Computed values

Hf2Sn (space group Cmmm), +2% biaxial strain in the (100) plane by PET-OMat-S (machine-learned potential) => lowest optical phonon at the zone centre (negative if imaginary) 82.61 cm⁻¹
monoclinic TaBiBa₂O₆ by HSE06 => computed band gap 3.54 eV; vs lab value: TaBiBa2O6 (R-3): band gap = 3.2 eV (film, 40 nm, optical absorption)
Cm₃Os₂O₁₀ (space group P1̄) by r2SCAN => net moment 0.00 μB per formula unit
vanadium(III) chloride (VCl₃) (space group P1̄) by r2SCAN+U+rVV10 (remark: without LO-TO splitting) => highest zone-center phonon 366 cm⁻¹
Mg₆Cr (space group Fm3̄m) by r2SCAN (remark: not the ground state) => bulk modulus 38 GPa
In₃PdRh₂ (space group P3̄m1) by r2SCAN => electrons per atom (filled shells, Rh 4d) 8.5, band centre from the Fermi level (filled shells, Rh 4d) -2.40 eV, electrons per atom (filled shells, Pd 4d) 9.4, band centre from the Fermi level (filled shells, Pd 4d) -3.51 eV, electrons per atom (filled shells, In 5s) 0.9, band centre from the Fermi level (filled shells, In 5s) -6.97 eV
NpNa₂RbO₅ (space group Immm) by r2SCAN => electron density of states mass 36 m_e, effective density of conduction states at 300 K 5.5e+21 per cm³, distance to the next conduction band 0.68 eV, hole mass 2.8 m_e, hole density of states mass 2.8 m_e, effective density of valence states at 300 K 1.2e+20 per cm³
Ce(111) on Ti2N(111) (anti-rutile structure) by r2SCAN+rVV10 => work of separation 2.59 J/m², work of adhesion (at most twice the metal's surface energy) 2.59 J/m², contact angle 36 degrees, spacing 2.45 Å
Re₂P (space group Pnma) by MS2 => lattice constant a 5.515 Å, lattice constant b 2.925 Å, lattice constant c 10.005 Å; vs lab value: a = 5.54, b = 2.939, c = 10.04 Å (diffraction, on the paper's own axes)
Al₃Na₇O₈ (space group P1̄), n-type carriers by r2SCAN + spin-orbit coupling => Seebeck coefficient at 300 K (doping 1e+18 per cm³) -387 μV/K, Seebeck coefficient at 300 K (doping 1e+19 per cm³) -198 μV/K, Seebeck coefficient at 300 K (doping 1e+20 per cm³) -61 μV/K
MoV₁₁ (space group Immm) by r2SCAN => log moment slope with log volume 13.9
potassium dihydrogen phosphate (KH₂PO₄) (space group Fdd2), (110) slab, outermost layer H, subsurface HO₂, from the bulk band edges by r2SCAN => surface electron affinity 0.84 eV